{"compound": "NdTaO4", "space_group": "P2/c", "method": "DFT-r2SCAN", "average volume per atom [A^3/atom]": 13, "lab value": "NdTaO4 (C2/c): volume 13.12 Å³/atom (diffraction)"}
{"compound": "La₄Co₃O₁₀", "space_group": "Fmm2, #42", "method": "r²SCAN+U", "logarithmic volume derivative of the magnetic moment": 0.66, "B [GPa]": 174}
{"compound": "LiMgMoCl6", "space_group": "P-31c", "method": "r²SCAN+U", "separation of the two highest valence bands in the VBM spin channel [eV]": 0.02}
{"compound": "(010) WMo₃ surface", "space_group": "Cmcm, #63", "system": "outermost layer WMo₃, subsurface WMo₃", "method": "DFT-r2SCAN", "E_vac − E_F [eV]": 4.7}
{"compound": "Rb₂SrSn₂S₄", "space_group": "C2/m, #12", "system": "biaxially strained by +2% in the (001) plane, cell otherwise fixed", "method": "GW (G0W0@HSE06)", "theoretical band gap [eV]": 2.0}
{"compound": "Sr2Mg2Ag4Al3In", "space_group": "Cm", "method": "DFT-r2SCAN", "D(E) averaged from about 0.4 eV below to about 0.4 eV above E_F [states/eV per atom]": 0.372, "maximum phonon frequency at Γ (simulation cell) [1/cm]": 280.0, "energy of mixing ΔE_mix (reference states: SrMgAg₂In₂ and SrMgAg₂Al₂, both in space group P-3m1) [meV atom⁻¹]": 2.830}
{"compound": "InAlN₂", "space_group": "Pna2₁, #33", "method": "r²SCAN shifted to the HSE06 gap", "refractive index at 589 nm for light polarized along a": 2.32, "index of refraction for b-polarized light (589 nm)": 2.37, "n_c(589 nm)": 2.39}
{"compound": "monolayer gallium selenide supported on molybdenum disilicide (110)", "method": "r²SCAN+rVV10", "unrelaxed work of separation W_sep [J m-2]": 0.563, "interlayer distance [angstrom]": 2.94, "work function Φ of the contact [eV]": 4.18, "E_vac(with sheet) − E_vac(without sheet) [eV]": -0.239}
{"compound": "Mg₆Ni₁₆Ge₇", "space_group": "Fm-3m, #225", "method": "DFT-r2SCAN", "ε_2 at 0.5 eV excluding the intraband (Drude) term": 91, "ε_2 at 0.75 eV excluding the intraband (Drude) term": 74, "ε_2 at 1 eV excluding the intraband (Drude) term": 39, "ε_2 at 1.25 eV excluding the intraband (Drude) term": 33, "ε_2 at 1.5 eV excluding the intraband (Drude) term": 26, "ε_2 at 2 eV excluding the intraband (Drude) term": 14}
{"compound": "Sr2Ir4InGe3", "space_group": "P-4m2", "method": "DFT-r2SCAN", "intensity reflection coefficient at 450 nm [%]": 52, "intensity reflection coefficient at 550 nm [%]": 53, "intensity reflection coefficient at 633 nm [%]": 57, "intensity reflection coefficient at 650 nm [%]": 57}
{"compound": "CuInHfS₄", "space_group": "Imma, #74", "method": "r²SCAN with HSE06 band edges", "p-type pinning level above the valence band edge [eV]": 0.70, "n-type doping limit below the CBM [eV]": -0.16}
{"compound": "WSeS", "space_group": "R3m", "system": "carriers: holes", "method": "a thermal average over PBEsol's bands (fitted to HSE06's, with spin-orbit coupling)", "hole conductivity effective mass (HSE06 bands) [m_0]": 0.590}
{"compound": "calcium zirconate/potassium niobate heterojunction, (001) orientation, at the in-plane lattice constant of KNbO₃", "method": "a dielectric-dependent hybrid with spin–orbit coupling", "valence-band offset (CaZrO₃ minus KNbO₃) [eV]": -0.516, "theoretical band gap E_g of CaZrO₃ [eV]": 6.171, "theoretical band gap E_g of KNbO₃ [eV]": 2.889}
{"compound": "Li₃Y₃TiS₈", "space_group": "R-3m, #166", "method": "DFT-r2SCAN", "avg. Bader vol. (Li) [Å3]": 3.8, "avg. Bader vol. (Y) [Å3]": 14.2, "avg. Bader vol. (Ti) [Å3]": 9.1, "avg. Bader vol. (S) [Å3]": 31.1}
{"compound": "YCo₃Si₂", "space_group": "Imma, #74", "method": "DFT-r2SCAN", "n(Y 4d) per atom summed over filled states": 2.2, "mean energy of the filled yttrium 4d states measured from the Fermi level [eV]": -2.62, "n(Co 3d) per atom summed over filled states": 8.0, "mean energy of the filled cobalt 3d states measured from the Fermi level [eV]": -1.77, "n(Si 3p) per atom summed over filled states": 2.9, "mean energy of the filled silicon 3p states measured from the Fermi level [eV]": -4.14}
{"compound": "YBiO4", "space_group": "C2/c", "method": "DFT-r2SCAN", "second-order elastic constant C44 [GPa]": 50.0, "second-order elastic constant C55 [GPa]": 85.7, "second-order elastic constant C66 [GPa]": 48.1, "second-order elastic constant C15 [GPa]": 9.1, "second-order elastic constant C25 [GPa]": -4.2, "second-order elastic constant C35 [GPa]": -29.3}